First-principles data

- monoclinic Al3Ti6W (space group No. 11): r2SCAN meta-GGA volume 16.4 Å³ per atom
- BaPt(SO4)2 (space group C2/m), electrons: r2SCAN+SOC highest power factor over relaxation time (300 K) 20 ×10¹⁰ W/(m K² s), highest power factor over relaxation time (600 K) 27 ×10¹⁰ W/(m K² s), highest power factor over relaxation time (900 K) 31 ×10¹⁰ W/(m K² s)
- hexagonal Ge6V6Zr (space group No. 191): r2SCAN meta-GGA elastic constant (C11) 316 GPa, elastic constant (C12) 89.0 GPa, elastic constant (C13) 81.3 GPa, elastic constant (C33) 326 GPa, elastic constant (C44) 115 GPa
- rhombohedral MoO6TaV2 (space group No. 146), at 7.5 GPa: r2SCAN+rVV10 (remark: doubtful) volume 10.5 Å³ per atom
- orthorhombic GaHfTa (space group No. 46): r2SCAN meta-GGA bulk modulus 163 GPa
- (Ga0.25Rh0.75)2O3 (space group No. 167), chemically disordered alloy: r2SCAN meta-GGA mean nearest neighbour distances (Ga–O) 2.01 Å, mean nearest neighbour distances (Rh–O) 2.05 Å
- monoclinic F3Mn2O (space group No. 12): r2SCAN+U net moment 1.17 μB per atom
- silver zinc tin sulfide (103) (I-42m) with an AuZn (110) (Pm-3m) overlayer: r2SCAN+rVV10 shortest distance across 2.37 Å, interface dipole -0.13 eV
- monoclinic NaSc2Te4 (space group No. 10), spin-orbit: if heavy: the Boltzmann equation for a metal (on r2SCAN's electron-phonon coupling, with PBEsol's spin-orbit correction) phonon-limited resistivity at 300 K in r2SCAN, with any correction for spin-orbit coupling 53.48 μΩ cm, phonon-limited resistivity at 300 K along the best direction 41.81 μΩ cm, ratio of the highest to the lowest resistivity by direction 2.11, mean free path of electrons at 300 K in r2SCAN, with any correction for spin-orbit coupling 8.1 nm, Drude lifetime of the electrons at 300 K in r2SCAN, with any correction for spin-orbit coupling 19.1 fs, resistivity at 300 K of a square wire 8 nm wide in r2SCAN, with any correction for spin-orbit coupling 66.6 μΩ cm
- triclinic C14H11CdClN4S (space group No. 2): r2SCAN+rVV10 bulk over shear modulus 3.80, longitudinal sound speed 3.15 km/s, transverse sound speed 1.39 km/s, mean sound speed 1.57 km/s, Debye temperature 209 K, minimum lattice thermal conductivity 0.66 W/(m K)
- Ba2AgO2F2 (space group I4/mmm): r2SCAN meta-GGA daylight through a 10 nm film 95 %, width of hyperbolic range 1.37 eV, mean interband ε2 from 800 to 2500 nm 0.08
- CaMgAuGa (space group C2/m): r2SCAN meta-GGA mean Bader basin volume (Ca) 14.6 Å³, mean Bader basin volume (Mg) 13.5 Å³, mean Bader basin volume (Au) 37.3 Å³, mean Bader basin volume (Ga) 21.3 Å³
- orthorhombic Ge3HoNi (space group No. 65): r2SCAN meta-GGA electron phonon coupling lambda 0.46, three lowest branches share of lambda 17 %, superconducting temperature without 4f moments 0.58 K, superconducting temperature anisotropic without 4f moments 0.88 K, superconducting temperature by McMillan's formula without 4f moments 0.66 K, superconducting temperature by Allen and Dynes formula without 4f moments 0.67 K
- CsCl-type CaHg (space group No. 221): r2SCAN meta-GGA plasma frequency 6.69 eV, rms Fermi velocity 9.21 ×10⁵ m/s, resistivity times mean free path 10.6 ×10⁻¹⁶ Ω m²
- tetragonal Al8Cr4Tm (space group No. 139), (101) slab, terminated by half a plane of Al over Al and Cr2Al2: r2SCAN meta-GGA work function 4.37 eV
- orthorhombic Al3PdSc (space group No. 62): r2SCAN meta-GGA reflectance (450 nm) 54 %, reflectance (550 nm) 51 %, reflectance (633 nm) 54 %, reflectance (650 nm) 55 %
- trigonal Al3CrGe2La3 (space group No. 157), neutral Ge monovacancy (V(Ge)), 27-atom cell: r2SCAN meta-GGA density of states within about 0.4 eV of the Fermi level 0.452 states/eV per atom, spin polarisation near the Fermi level -6.39 %, net spin moment of the cell 10.15 μB, largest spin moment on one atom 3.547 μB
- rhombohedral O24P6Ti3W (space group No. 146): r2SCAN meta-GGA nearest neighbours (P–O) 1.51 Å, nearest neighbours (W–O) 1.88 Å, nearest neighbours (Ti–O) 1.90 Å
- orthorhombic CdCu2S4Si (space group No. 31): PBE0 lattice constant a 7.637 Å, lattice constant b 6.504 Å, lattice constant c 6.265 Å [experiment: a = 7.6, b = 6.48, c = 6.25 Å (diffraction, on the paper's own axes)]
- triclinic C18H18N8NiO2 (space group No. 2): r2SCAN+rVV10 gap slope with pressure -163 meV/GPa, calculated gap slope with log volume 1.84 eV, calculated least direct gap slope with log volume 1.89 eV, hydrostatic bulk modulus 11.3 GPa
- cubic Al6Ni2Y3 (space group No. 229): r2SCAN meta-GGA states at the Fermi level per eV per atom of its element (Y 4d) 0.47, states at the Fermi level per eV per atom of its element (Ni 3d) 0.20, states at the Fermi level per eV per atom of its element (Al 3p) 0.15
- tetragonal Cu3Hf8Rh (space group No. 123): r2SCAN meta-GGA mean Bader charge (Rh) -1.65 e, mean Bader charge (Cu) -1.20 e
- cubic Cs2Mo3Ni2O12 (space group No. 198): r2SCAN+U calculated least direct gap 4.10 eV
- orthorhombic AlGaSe3 (space group No. 36): rev-vdW-DF2 bulk modulus 35 GPa
- triclinic C18H18N4O4 (space group No. 2): r2SCAN+rVV10 shifted to the HSE06 gap onset of direct absorption at 1 per μm 3.43 eV, calculated onset above band gap 0.04 eV, onset of direct absorption at 10 per μm 3.75 eV, direct absorption at 589 nm 0.00 per μm, efficiency of an ideal solar cell 0.5 μm thick by direct absorption 1.5 %
- Sc3Pd12Bi (space group P4/mmm): r2SCAN meta-GGA energy of formation -0.72 eV per atom
- orthorhombic Ga4MgS7 (space group No. 31): r2SCAN meta-GGA gap slope with pressure 4.3 meV/GPa, calculated gap slope with log volume -0.12 eV, calculated least direct gap slope with log volume -0.25 eV, hydrostatic bulk modulus 28.3 GPa
- trigonal Mg6S2SeTe3 (space group No. 157), +0.5% biaxial strain in the (0001) plane: HSE06 hybrid DFT calculated smallest direct gap 2.475 eV, hole mass (harmonic mean over directions) 0.488 m_e, energy relative to the unstrained cell 0.326 meV/atom, mean in-plane stress, positive in tension 0.378 GPa
- orthorhombic Ca6Cu2Ga (space group No. 71): r2SCAN meta-GGA resistivity times mean free path along worst axis 47.0 ×10⁻¹⁶ Ω m²
- monoclinic Ge2Na4S6Sn (space group No. 5): r2SCAN shifted to the HSE06 gap refractive index at 589 nm (at 22° from a) 2.42, refractive index at 589 nm (along b) 2.57, refractive index at 589 nm (at 39° from c) 2.63
- orthorhombic FrI4Rb3 (space group No. 65), on the lattice of FrK3I4: r2SCAN meta-GGA (remark: without LO-TO splitting) top optical phonon 96 cm⁻¹
- Sc2MgInC (space group P4/mmm): r2SCAN meta-GGA elastic constant (C11) 200 GPa, elastic constant (C12) 47.5 GPa, elastic constant (C13) 48.9 GPa, elastic constant (C33) 144 GPa, elastic constant (C44) 68.5 GPa, elastic constant (C66) 67.9 GPa